BSeBr (P2_1)
functional: r2SCAN+D4
ρ_calc: 3.58 g/cm³
energy above the convex hull of competing phases: 57 meV/atom

HfSiC2 (R3m), -2% [0001] uniaxial strain
functional: rSCAN
remark: doubtful
hole effective mass (harmonic mean over directions): 1.393 m0

GeAs (P3m1)
functional: r2SCAN+D4
formation energy per atom: 0.04 eV/atom

NaBiTi2O6 (Cmc21)
functional: r2SCAN+rVV10
remark: without LO-TO splitting
highest-frequency Γ mode without LO–TO splitting: 878 cm⁻¹

BaIn2Te4 (I-4)
functional: r2SCAN+rVV10, with polar phonons by Feynman's polaron
phonon-renormalised electron mass (Fröhlich polaron): 0.296 m0
m_pol* (large hole polaron): 1.205 m0

rock-salt LiCl (Fm-3m)
functional: DFT (PBEsol)
unit-cell parameter a: 5.061 angstrom
ρ_calc: 2.172 g/cm³
mean nearest-neighbor separation: 2.530 angstrom
average distance between Cl and its 6 nearest neighbours: 2.530 angstrom
lab value: a = 5.14 Å (rock-salt, 323 K, salt in PDMS foam, dry N2, partly dehydrated, in situ XRD), density 2.07 g/cm³ (theoretical density)

hexagonal diamond Si
functional: GFN1-xTB (tight binding)
mean atomic volume: 22.0 Å³ per atom
lab value: Si (Fd-3m): volume 20.02 Å³/atom (300 K, diffraction)

CaNi2Si2 (P4/nmm)
functional: r2SCAN meta-GGA
ρ_calc: 4.75 g/cm³
energy above the convex hull of competing phases: 20 meV/atom
cohesive energy: 4.78 eV/atom
D(EF): 0.49 per eV per atom

Y3Sc2InN6 (Cm), +1% biaxial strain in the (001) plane
functional: DFT (PBEsol)
maximum distance from In to its first-shell neighbors: 2.529 angstrom
perpendicular strain ε⊥ along the (001) normal: -0.591 %

Mg2ZnIn (Fm-3m)
functional: r2SCAN meta-GGA
formation energy per atom: -0.06 eV/atom

Ta4O7Cl5 (Pmmm)
functional: r2SCAN meta-GGA
mean atomic volume: 22.5 Å³ per atom

ZnGeBr6 (R3), sheet, 3L
functional: PBEsol+D3
cleaving energy: 0.28 J m⁻²

Li6GeWS8 (P-42m)
functional: DFT (PBEsol)
mean atomic volume: 26.6 Å³ per atom

rutile MgF2 (P4_2/mnm), -1% [001] uniaxial strain
functional: DFT (PBEsol)
frequency of the lowest Γ-point optical mode (negative values denote imaginary frequencies): 79.14 cm⁻¹
average lattice thermal conductivity at 300 K: 20.48 W/(m·K)
basal-plane (⊥ c) lattice thermal conductivity at T = 300 K: 16.75 W/(m·K)
c-axis κ_lat at 300 K: 27.94 W/(m·K)
isotropic average of the lattice thermal conductivity tensor at 300 K in the absence of isotopic disorder: 20.76 W/(m·K)
lab value: unstrained MgF2 (P42/mnm): thermal conductivity 15 W/(m K) (293 K), thermal conductivity 21 W/(m K) (single crystal, in the basal plane), thermal conductivity 21 W/(m K) (single crystal, along c, at 273 or 293 K)

2H-AgNiO2 (P6_3/mmc)
functional: r2SCAN meta-GGA
formation energy per atom: -0.81 eV/atom

SnSb2Te (R3m)
functional: r2SCAN meta-GGA
negative of the ratio of the real to the imaginary part of the permittivity at 633 nm: 0.00
reflectance (633 nm): 56 %
visible light transmittance of a film 10 nm thick: 15 %
reflectivity difference ΔR between polarisations at λ = 633 nm: 10 points
average interband ε2 from 800 to 2500 nm: 22.5
mean absorption cross section per unit volume of a small sphere in water at wavelengths from 700 to 1350 nm: 2.7 μm² per μm³

shcherbinaite (V2O5)
functional: r2SCAN, of the electrons alone, at long wavelengths
index of refraction: 2.238
birefringence: 0.529
lab value: refractive index 2.42

Bi2HgSe2Cl4 (C2/m)
functional: r2SCAN meta-GGA
electronic dielectric constant: 5.40
minimum optical phonon frequency at q = 0: 24 cm⁻¹
top of the phonon spectrum at Γ with the LO–TO correction applied: 360 cm⁻¹
average frequency of the IR-active modes: 62 cm⁻¹

hcp Mg (P63/mmc)
functional: PBE+rVV10L
mean atomic volume: 22.8 Å³ per atom
lab value: volume 23.79 Å³/atom (diffraction)

zinc-blende BP (F-43m), -1.5% (111) biaxial strain
functional: DFT (PBEsol)
frequency of the lowest Γ-point optical mode (negative values denote imaginary frequencies): 822.5 cm⁻¹
average lattice thermal conductivity at 300 K: 586.9 W/(m·K)
basal-plane (⊥ c) lattice thermal conductivity at T = 300 K: 593.6 W/(m·K)
c-axis κ_lat at 300 K: 573.4 W/(m·K)
isotropic average of the lattice thermal conductivity tensor at 300 K in the absence of isotopic disorder: 668.0 W/(m·K)
lab value: unstrained BP (F-43m): thermal conductivity 350 W/(m K) (300 K); unstrained BP (zincblende, F-43m): thermal conductivity 4.6 W/(cm K)

RbBaP (F-43m)
functional: r2SCAN+rVV10
formation energy per atom: -0.80 eV/atom

Ce2Ru5B4 (Fmmm), nonmagnetic calculation
functional: r2SCAN meta-GGA
ρ_calc: 9.08 g/cm³
cohesive energy: 6.37 eV/atom
D(EF): 0.674 per eV per atom

ordered HgS0.8Se0.2 (I-4m2), (100) slab, 6.3 Å thick layer
functional: DFT (PBEsol)
CBM depth below vacuum: 4.70 eV

calcite CaCO3 (R-3c)
functional: DFT (PBEsol)
hole effective mass (harmonic mean over directions): 2.461 m0
Voigt–Reuss–Hill shear modulus: 32.38 GPa
aggregate Young's modulus Y (VRH): 85.73 GPa
elastic constant C11: 155.7 GPa
elastic constant C12: 64.64 GPa
elastic constant C13: 59.58 GPa
lab value: shear modulus 32.8 GPa (Brillouin spectroscopy), Young's modulus 84.3 GPa (calcite), C11 137.4 GPa (calcite, single crystal, 298 K), C12 55.78 GPa (calcite, single crystal, 300 K), C13 53.4 GPa (calcite, single crystal, 298 K)